DFT results

According to DFT-r2SCAN, Y2TeO6 (space group P2_12_12_1, orthorhombic) has a mean phonon frequency (Y) of 187 cm-1, a mean phonon frequency (Te) of 265 cm-1 and a mean phonon frequency (O) of 449 cm-1.
According to DFT-r2SCAN, BaScB2O6 (space group C2/c, monoclinic) has an energy above hull of 110 meV/atom, a cohesive energy of 6.44 eV/atom and a density of 3.72 g/cm³.
At the r²SCAN+U level, ULi3O4 (space group I4/mmm, tetragonal) shows an energy above hull of 0.0 meV/atom and a density of 6.41 g/cm³.
At the PET-MAD-S 1.6+D3(BJ) (machine-learned potential) level, ZnAt2 (space group P4_2/nmc, tetragonal) shows an elastic constant C44 of 9.34 GPa and a Poisson's ratio (Hill average) of 0.336.
At the DFT-r2SCAN level, Sc4P3Se (space group Cmmm, orthorhombic) shows a bulk modulus of 100 GPa.
At the r²SCAN+U level, A-site-ordered perovskite Fe4Cu3DyO12 (remark: 4f levels left out) shows an energy above hull of 46 meV/atom, a density of 6.39 g/cm³ and a net moment without 4f moments of 0.00 μB per formula unit.
According to DFT-r2SCAN, Co2CaP2 (space group I4/mmm, tetragonal) has a mean phonon frequency (Ca) of 208 cm-1, a mean phonon frequency (Co) of 215 cm-1 and a mean phonon frequency (P) of 310 cm-1.
At the DFT-r2SCAN level, Mg2Pt3Al (space group Cmmm) shows a shear modulus of 77.9 GPa, a Young's modulus of 200 GPa, a Poisson ratio of 0.29, a density of 12.1 g/cm³, a hydrostatic bulk modulus of 155 GPa and a universal anisotropy index of 0.29.
At the r²SCAN+rVV10 level, FeAt2 (space group Ibam, orthorhombic) shows a field gradient Vzz (Fe) of -4.04 ×10²¹ V/m², a field gradient's asymmetry (Fe) of 0.02, a field gradient Vzz (At) of -57.0 ×10²¹ V/m² and a field gradient's asymmetry (At) of 0.88.
According to r²SCAN+rVV10, SnSO4 (space group P-1, triclinic) has a calculated layer band gap of 5.03 eV, a calculated layer least direct gap of 5.11 eV and a calculated layer band gap with spin-orbit coupling of 5.01 eV.
At the r²SCAN+rVV10 level, BiEu2SrNa3Sb2 (space group Amm2, orthorhombic) shows a nearest neighbours (Na–Bi) of 3.11 Å, a nearest neighbours (Na–Sb) of 3.13 Å, a nearest neighbours (Eu–Sb) of 3.42 Å and a nearest neighbours (Sr–Sb) of 3.46 Å.
According to DFT-r2SCAN, AmLa2 (space group R-3m, rhombohedral) has a unscreened plasma energy of free electrons of 2.93 eV, a lowest plasmon of 9.84 eV, a plasmonic quality −ε1/ε2 at 633 nm of 0.34, a sunlight absorbed by an opaque piece of 36 %, a daylight through a 10 nm film of 20 % and a width of hyperbolic range of 0.00 eV.
According to r²SCAN shifted to the HSE06 gap, NaPtPaS3 (space group Cmcm) has a refractive index at 589 nm (along a) of 3.38, a refractive index at 589 nm (along b) of 2.98 and a refractive index at 589 nm (along c) of 4.42.
At the PET-OMAD-S (machine-learned potential) level, InZnRbBr6 (space group P312, trigonal) shows a bulk modulus of 16 GPa.
At the r²SCAN+rVV10 level, cubic Pt(111)/hexagonal InN(0001)A shows a shortest distance across of 1.96 Å and an interface dipole of 0.748 eV.
At the DFT-r2SCAN level, AlCuTi (space group Cmcm, orthorhombic) shows a plasma frequency of 3.79 eV, a rms Fermi velocity of 4.09 ×10⁵ m/s, a resistivity times mean free path of 15.0 ×10⁻¹⁶ Ω m², a lowest plasma frequency of 2.98 eV, a highest plasma frequency of 4.49 eV and a resistivity times mean free path along best axis of 11.5 ×10⁻¹⁶ Ω m².
According to r²SCAN+rVV10 with HSE06 band edges, the point defect V_In in InRb6P3S14 (space group C2/c, monoclinic) has a unpaired electrons (charge 0) of 1 and a unpaired electrons (charge -1) of 0.00.
According to r²SCAN+DMFT at 600 K with a fixed double counting, FeLuC2 (space group Amm2, orthorhombic) (double counting: fixed, bands: r2scan, kelvin: 600) has a magnetic ions' share of the states at the poorer edge of the gap by DMFT, taken as 0 if there is no gap or a wide band sets it of 0.00 %.
According to r²SCAN+U, InMnO3 (space group P6_3/mmc, hexagonal) has a hole mass (in the ab plane) of 0.69 m_e.
At the DFT-r2SCAN level, K2Ru(SO4)2·6H2O (space group P21/c) shows an electrons per atom (filled shells, K 3p) of 6.0, a band centre from the valence band top (filled shells, K 3p) of -14.11 eV, an electrons per atom (filled shells, Ru 4d) of 6.8, a band centre from the valence band top (filled shells, Ru 4d) of -0.68 eV, an electrons per atom (filled shells, H 1s) of 0.3 and a band centre from the valence band top (filled shells, H 1s) of -9.91 eV.
According to r²SCAN+SOC, electrons as charge carriers in MoTaN (space group P4/nmm, tetragonal) (remark: The undoped crystal's own electrons and holes change the coefficient by 10 μV/K or more up to 10²¹ per cm³ at 300 K, up to 10²¹ at 600 K and up to 10²¹ at 900 K, and the second set's often at heavier doping and lower temperature too. Those values, of which some even have their sign reversed, hang on the overlap, and on giving electrons and holes the same relaxation time. r2SCAN can close a real gap. HSE06 gives these bands no gap) has a Seebeck coefficient at 600 K (doping 1e+18 per cm³) of 4 μV/K, a Seebeck coefficient at 600 K (doping 1e+19 per cm³) of 4 μV/K, a Seebeck coefficient at 600 K (doping 1e+20 per cm³) of 5 μV/K and a Seebeck coefficient at 600 K (doping 1e+21 per cm³) of 8 μV/K.
At the DFT-r2SCAN level, CoAgS2 (space group R3m, rhombohedral) shows a mean Bader charge (Ag) of 0.40 e, a mean Bader charge (Co) of 0.81 e and a mean Bader charge (S) of -0.61 e.
At the DFT (LDA) level, PtNiCu2 (space group P4/mmm, tetragonal) (on the lattice of Cu2NiCo) (remark: doubtful: the average over energy may be far from the value at the Fermi level itself, and can even change the other way) shows a density of states within about 0.2 eV of the Fermi level of 0.986 states/eV per atom.
At the DFT-r2SCAN level, BaMg2CoGa (space group P4/mmm) shows a resistivity times mean free path along worst axis of 56.8 ×10⁻¹⁶ Ω m².
According to DFT-PBEsol, Ta2SrO6 (space group P4/mmm, tetragonal) (remark: without LO-TO splitting) has a top optical phonon of 899 cm-1.
At the DFT-PBEsol level, GaBN2 (space group P-4m2, tetragonal) (-1% uniaxial strain along [110]) (remark: doubtful: the result may have an error that comes from the set-up or the analysis) shows a hole mass (harmonic mean over directions) of 0.584 m_e.
According to DFT (LDA), the neutral point defect v_Ti (12-fold site) in V8Ti5 (space group R-3m, rhombohedral) (52-atom cell) has a density of states within about 0.4 eV of the Fermi level of 1.662 states/eV per atom.
At the DFT-r2SCAN level, In3AgPd2Y3 (space group P-62m, hexagonal) shows a resistivity rise at 300 K of 0.35 % per K, a resistivity at 77 K of 7.0 μΩ cm, a resistivity of 8nm wire along best of three axes at 300 K of 26 μΩ cm, a current weighted mean free path at 300 K of 6.3 nm, a Drude lifetime at 300 K of 10 fs and an electronic thermal conductivity by Wiedemann Franz at 300 K of 21 W/(m K).
According to r²SCAN+rVV10, Au3AgBa8 (space group R-3m, rhombohedral) has a mean Bader charge (Ba) of 0.81 e, a mean Bader charge (Ag) of -1.49 e and a mean Bader charge (Au) of -1.67 e.
According to r²SCAN+rVV10, PaLa2Na2Se6 (space group C2/m, monoclinic) has an electrons per atom (filled shells, La 5d) of 1.7, an electrons per atom (filled shells, La 4f) of 0.2, a band centre from the valence band top (filled shells, La 4f) of -2.36 eV, an electrons per atom (filled shells, Pa 6d) of 2.4, an electrons per atom (filled shells, Pa 5f) of 1.8 and a band centre from the valence band top (filled shells, Pa 5f) of -1.03 eV.
According to DFT-r2SCAN, In2Zn2F7 (space group C2/m, monoclinic) has a wavelength (dip in reflectance) of 610 nm and a reflectance (dip in reflectance) of 8 %.
At the GW (G0W0@HSE06) level, delafossite GaAgO2 (space group R-3m, rhombohedral) shows a calculated band gap of 2.43 eV. Experiment gives it an optical gap of 2.38 eV (optical onset).